First-principles data

r²SCAN gives MgPbF6(01-12) surface in R-3 a surface energy per unit area of 0.64 J/m^2.

r²SCAN gives Mn9Co4Po3 in Cmmm a cell volume per atom of 18.6 Å³ per atom.

r²SCAN predicts that VB on AlGaN2(000-1) has an energy per unit interface area of 2.21 J/m^2.

r²SCAN gives MnY2Si in Amm2 a mean Bader charge on yttrium atoms of 1.49 e, a mean Bader charge on manganese atoms of -1.00 e and a mean Bader charge on silicon atoms of -1.98 e.

r²SCAN gives Sc3SbS in C2/c a cell volume per atom of 21.9 Å³ per atom.

r2SCAN+rVV10 predicts that SnSe2 in R-3m (at p = 1.5 GPa) has a softest optical mode frequency at q = 0 (negative if unstable) of 111.7 cm⁻¹.

r2SCAN+U predicts that Cr(PO4)F in C2/c has a mean vibrational wavenumber of the Cr sublattice of 330 cm⁻¹, a mean vibrational wavenumber of the P sublattice of 597 cm⁻¹, a mean vibrational wavenumber of the O sublattice of 506 cm⁻¹ and a mean vibrational wavenumber of the F sublattice of 343 cm⁻¹.

r²SCAN gives ScCuSe2 in Pnma an E above hull of 10 meV per atom, an E_coh per atom of 4.53 eV/atom and a mass per unit volume of 5.32 g/cm^3. When ScCuSe2 (trigonal, P-3) is measured, the density is 5.39 g/cm³ (X-ray).

r²SCAN gives NaH2F3 in Pnma a mean Na Bader volume of 8.1 Å^3, a mean H Bader volume of 0.9 Å^3 and a mean F Bader volume of 18.3 Å^3.

r²SCAN gives Ag2Mg3Sr in P6/mmm a mass per unit volume of 4.30 g/cm^3, an energy above the lowest-energy combination of other phases of 19 meV per atom, an E_coh per atom of 2.30 eV/atom and a density of states at the Fermi level of 0.48 per eV per atom.

r²SCAN predicts that Ca3Rh4P4 in Immm has a plasma energy of 2.87 eV, a square root of the mean-square Fermi velocity of 3.75 ×10⁵ m/s, a ρλ of 24.3 ×10⁻¹⁶ Ω m², a minimum plasma frequency of 2.30 eV, a maximum plasma frequency of 3.35 eV and a ρ × λ (best axis) of 18.1 ×10⁻¹⁶ Ω m².

HSE gives AuGdEuTe3 in P2_1/m a calculated minimum direct band gap of 0.55 eV.

PBE0 gives scheelite-type ReCsO4 (remark: without LO-TO splitting) a highest Γ-point phonon frequency of 1031 cm⁻¹.

GGA-PBEsol predicts that MgMnW2O8 in P2 (1 + 1 superlattice) (remark: not the ground state) has an E_f of -2.24 eV/atom.

r²SCAN predicts that MoVTa3 in C2/m has a Mo quadrupolar coupling constant CQ (absolute value) of 0.279 MHz and a frequency of the uppermost Mo NQR line of 0.082 MHz.

r²SCAN gives Au2Ni4MnMgN2 in I4/mmm (remark: not the ground state) a net magnetization of 0.37 Bohr magnetons per atom.

HSE gives MgGeTe2 in R-3m a calculated minimum direct band gap of 1.75 eV and a calculated electronic band gap Eg with SOC included of 0.55 eV.

r²SCAN gives Ag3Te in Pm-3m an interband contribution to ε2 at 0.5 eV of 0.02, an interband contribution to ε2 at 0.75 eV of 0.23, an interband contribution to ε2 at 1 eV of 3.0, an interband contribution to ε2 at 1.25 eV of 4.9, an interband contribution to ε2 at 1.5 eV of 6.3 and an interband contribution to ε2 at 2 eV of 19.

r²SCAN gives V2Ti2C3 in C2/m a Re(ε) at 633 nm of 2.3 and an ε2 at 633 nm of 19.

HISS predicts that the (100) surface of GaAl4N2P3 in I-4m2 (7.2 Å film) has an E_vac − E_VBM of 5.36 eV.

HSE gives TiZn2ON2 in P6_3mc a calculated band gap of 3.55 eV.

r²SCAN predicts that PtNi4Y2Ge3 in P-4m2 has a width of the energy range where the principal components of Re ε differ in sign of 0.00 eV and an avg. Im ε_inter for λ from 800 to 2500 nm of 32.

r²SCAN gives Rb4SiO4(1 1 2) surface in I-4 a surface energy per unit area of 0.29 J/m^2.

G0W0 from r2SCAN (with r2SCAN's spin-orbit coupling added) predicts that Ba2OTe in P4/nmm has a calculated minimum direct band gap (G0W0+SOC) of 1.93 eV and a smallest vertical gap minus band gap by single-shot GW including spin-orbit effects of 0.09 eV.

r²SCAN gives Pt2TiAl in Pmmn a second-order elastic constant C44 of 5.0 GPa, a second-order elastic constant C55 of 37.2 GPa and a second-order elastic constant C66 of 56.5 GPa.

r2SCAN+D3(BJ) gives C10F4N4S4 in P21/c a mean distance between the F site and its first-shell neighbors of 1.322 Å.

r2SCAN+rVV10 predicts that BiLa3S2 in P-3m1 has a shear modulus of 39.0 GPa, a Young's modulus of 99.4 GPa, a Poisson coefficient of 0.27, a mass per unit volume of 6.67 g/cm^3, a bulk modulus (K) of 72.9 GPa and a universal anisotropy index (5G_V/GR + KV/KR − 6) of 1.8.

r2SCAN+rVV10 predicts that Ba8As3PCl4 in R-3m has an energy separation ΔE to the next valence band of 0.00 eV.

r²SCAN gives interstitial copper (Cu_i) in amorphous Y0.4O0.6 (avg. over sites) (remark: the same calculation in HSE06 failed its lab check; a learned potential made the glass) a (2+/3+) defect level above the top of the valence band of 0.12 eV, a (1+/2+) defect level above the top of the valence band of 1.03 eV, a (0/1+) defect level above the top of the valence band of 3.54 eV, a (1-/0) defect level above the top of the valence band of 2.94 eV and a (1-/1+) defect level above the top of the valence band of 3.24 eV.

HSE gives NiCO3 in R-3c a maximum absolute local magnetic moment on Ni (atomic-sphere integration) of 1.74 μB. In the lab, it shows an ordered moment of 1.9 μB (for Ni, at 4.5 K, by neutron diffraction, on a powder).

r²SCAN predicts that In3La2Ge3 in Pmmm has a ρ × λ (worst axis) of 12.6 ×10⁻¹⁶ Ω m².

PET-MAD-S 1.6 (machine-learned potential) gives AlCsF4 in P4/mmm a softest optical mode frequency at q = 0 (negative if unstable) of 79.46 cm⁻¹.